Q: What does r2SCAN+D3(BJ) give for Se1 Te1 W1 (C2/m, no. 12) (-3% isotropic strain within the (100) plane)?
A: The lowest optical phonon at the zone centre (negative if imaginary) is 102.5 cm⁻¹.

Task: estimate the DFT (r2SCAN) result for La4Zn3In5 (Pm).
Answer: plasma frequency 2.00 eV, rms Fermi velocity 2.86 ×10⁵ m/s, resistivity times mean free path 39.5 ×10⁻¹⁶ Ω m², lowest plasma frequency 1.47 eV, highest plasma frequency 2.31 eV and resistivity times mean free path along best axis 32.1 ×10⁻¹⁶ Ω m²

Q: What does DFT (r2SCAN) give for RbLaTl2I6 (R3)?
A: The volume is 50.9 Å³ per atom.

Task: estimate the r2SCAN+rVV10 result for the (1 1 1) surface of Fe1 Ga2 Mn1 (P4/mmm, no. 123).
Answer: surface energy 1.53 J/m²

Q: What does DFT (r2SCAN) give for Ce1 Pd2 Si1 (Pnma, no. 62)?
A: The formation energy is -0.91 eV per atom.

Q: What does r2SCAN+U give for Ce1 K1 O2 (R$\bar{3}$m, no. 166)?
A: The energy above hull is 0.0 meV/atom and the density is 4.87 g/cm³.

Task: estimate the DFT (r2SCAN) result for Ca2 P1 Rh3 (P4$_1$32, no. 213).
Answer: formation energy -0.80 eV per atom

Q: What does DFT (r2SCAN) give for Al1 Ir1 (P2$_1$3, no. 198)?
A: The bulk modulus is 227 GPa.

Q: What does r2SCAN+SOC give for Ag2 In2 S3 Te1 (C2, no. 5) (remark: The undoped crystal's own electrons and holes change the coefficient by 10 μV/K or more up to 10¹⁹ per cm³ at 900 K, and the second set's often at heavier doping and lower temperature too. Those values hang on the gap, and on giving electrons and holes the same relaxation time. r2SCAN usually makes a gap too narrow. HSE06 gives these bands a gap of 1.29 eV)?
A: The undoped conductivity over relaxation time (600 K) is 0.0029 ×10¹⁸ per Ω m s and the undoped conductivity over relaxation time (900 K) is 0.069 ×10¹⁸ per Ω m s.

Task: estimate the hybrid DFT (HSE06) result for Cl6 Ge1 Na2 Sn1 (R3, no. 146) (-1% [1$\bar{1}$00] uniaxial strain).
Answer: theoretical band gap 4.62 eV

Task: estimate the DFT (r2SCAN) result for Ba2 Ir1 Rh1 Zn6 (R$\bar{3}$m, no. 166).
Answer: mean Bader charge (Ba) 1.28 e, mean Bader charge (Rh) -1.11 e, mean Bader charge (Ir) -1.39 e and mean Bader charge (Zn) -0.01 e

Task: estimate the r2SCAN with HSE06 band edges result for a gallium-site vacancy in Ga1 Mg1 O4 Sc1 (Imma, no. 74).
Answer: unpaired electrons (charge -2) 1 and unpaired electrons (charge -3) 0.00

Task: estimate the DFT (r2SCAN) result for Ca2Zn3GaAl4 (P-4m2).
Answer: mean Bader charge (Ca) 1.37 e, mean Bader charge (Zn) -1.45 e, mean Bader charge (Ga) -1.24 e and mean Bader charge (Al) 0.71 e

Q: What does hybrid DFT (HSE06) give for As3 In5 P2 (Imm2, no. 44)?
A: The theoretical band gap is 0.71 eV.
In the lab, As3 In5 P2 (alloy, F-43m) shows a band gap of 0.79 eV (film, 77 K, photoluminescence).

Q: What does DFT (r2SCAN) give for Ag1 La1 Sn2 (Cmcm, no. 63)?
A: The field gradient Vzz (La) is 1.36 ×10²¹ V/m², the field gradient's asymmetry (La) is 0.60, the quadrupole coupling size (La) is 6.78 MHz, the highest NQR line (La) is 1.40 MHz, the field gradient Vzz (Ag) is 2.24 ×10²¹ V/m² and the field gradient's asymmetry (Ag) is 0.39.

Q: What does DFT (r2SCAN) give for Au2 In5 La4 (P2/m, no. 10)?
A: The plasma frequency is 3.35 eV, the rms Fermi velocity is 3.99 ×10⁵ m/s, the resistivity times mean free path is 18.8 ×10⁻¹⁶ Ω m², the lowest plasma frequency is 2.50 eV, the highest plasma frequency is 4.28 eV and the resistivity times mean free path along best axis is 12.4 ×10⁻¹⁶ Ω m².

Task: estimate the r2SCAN+rVV10 result for the (001) surface of Ba3Bi2Se6 (C2/m) (ending in half a plane of Se over Bi, from the bulk band edges).
Answer: surface electron affinity 4.38 eV

Task: estimate the r2SCAN+SOC result for Cs2 N12 Sr1 (Cmcm, no. 63).
Answer: valence spin splitting 0.00 meV, valence spin splitting coefficient α 0.00 eV Å, conduction spin splitting 0.00 meV and conduction spin splitting coefficient α 0.00 eV Å

Task: estimate the DFT (r2SCAN) result for Mg8 Pd1 Rh2 (C2/m, no. 12).
Answer: electrons per atom (filled shells, Rh 4d) 9.0, band centre from the Fermi level (filled shells, Rh 4d) -2.11 eV, electrons per atom (filled shells, Pd 4d) 9.7 and band centre from the Fermi level (filled shells, Pd 4d) -3.08 eV

Q: What does r2SCAN+rVV10 give for La5 S2 Se5 (C2/m, no. 12)?
A: The absorption of a small sphere in water (400 to 700 nm) is 2.1 μm²/μm³ and the absorption of a small sphere in water (700 to 1350 nm) is 3.9 μm²/μm³.

Q: What does DFT (r2SCAN) give for Al1 F1 O3 Sr2 (P4/nmm, no. 129)?
A: The strongest Raman line is 212 cm-1, the strongest Raman line percent of area is 43, the strongest Raman line efficiency is 20 ×10⁻⁹ per cm per sr, the total Raman efficiency is 46 ×10⁻⁹ per cm per sr and the mean electronic permittivity is 3.09.

Task: estimate the DFT (r2SCAN) result for the (010) surface of Be3SiAs2Se2 (Pmc21).
Answer: surface ionization energy 5.39 eV

Q: What does rev-vdW-DF2 give for In1 S1 (P6$_3$/mmc, no. 194) (at p = 4 GPa)?
A: The hole mass (harmonic mean over directions) is 0.242 m_e.

Q: What does DFT (r2SCAN) give for Hf1 Ru6 Ta5 (Cmmm, no. 65)?
A: The plasma frequency is 4.34 eV, the rms Fermi velocity is 3.46 ×10⁵ m/s, the resistivity times mean free path is 10.3 ×10⁻¹⁶ Ω m², the lowest plasma frequency is 3.68 eV, the highest plasma frequency is 5.20 eV and the resistivity times mean free path along best axis is 6.69 ×10⁻¹⁶ Ω m².

Q: What does HSE06+D3 give for Ge1 S2 Se2 Si1 (P1, no. 1) (periodic 1/1 multilayer)?
A: The theoretical band gap is 2.92 eV.

Task: estimate the DFT (r2SCAN) result for NiVTe2 (Pmna).
Answer: smallest cell that fits Ge(001) within 2% 241 Å² and strain at the best simple match to Ge(001) 5.9 %

Task: estimate the DFT (r2SCAN) result for F12 Mg3 Na1 Rb4 (Im$\bar{3}$m, no. 229).
Answer: interband ε2 (0.5 eV) 0.64, interband ε2 (0.75 eV) 0.44, interband ε2 (1 eV) 0.34, interband ε2 (1.25 eV) 0.14, interband ε2 (1.5 eV) 0.04 and interband ε2 (2 eV) 0.02

Q: What does r2SCAN+D4 give for C$_3$H$_5$N$_5$ (P2$_1$/c, no. 14)?
A: The theoretical smallest direct gap is 3.874 eV.

Q: What does DFT (r2SCAN) give for Ni6 Ru1 V2 (C2/m, no. 12)?
A: The resistivity times mean free path along worst axis is 13.9 ×10⁻¹⁶ Ω m² and the spin polarisation of current is 14 %.

Q: What does DFT (PBEsol) give for Ag1 Ba1 In1 P2 (C2/m, no. 12)?
A: The volume is 25.5 Å³ per atom.

Q: What does DFT (r2SCAN) give for Ca1 Eu1 O7 P2 (P$\bar{1}$, no. 2)?
A: The energy above hull is 9 meV/atom, the cohesive energy is 5.79 eV/atom and the density is 4.19 g/cm³.

Q: What does r2SCAN+rVV10 give for Sr5Sb3 (P63/mcm) (remark: may be too low, without LO-TO splitting)?
A: The highest phonon frequency is 168 cm-1.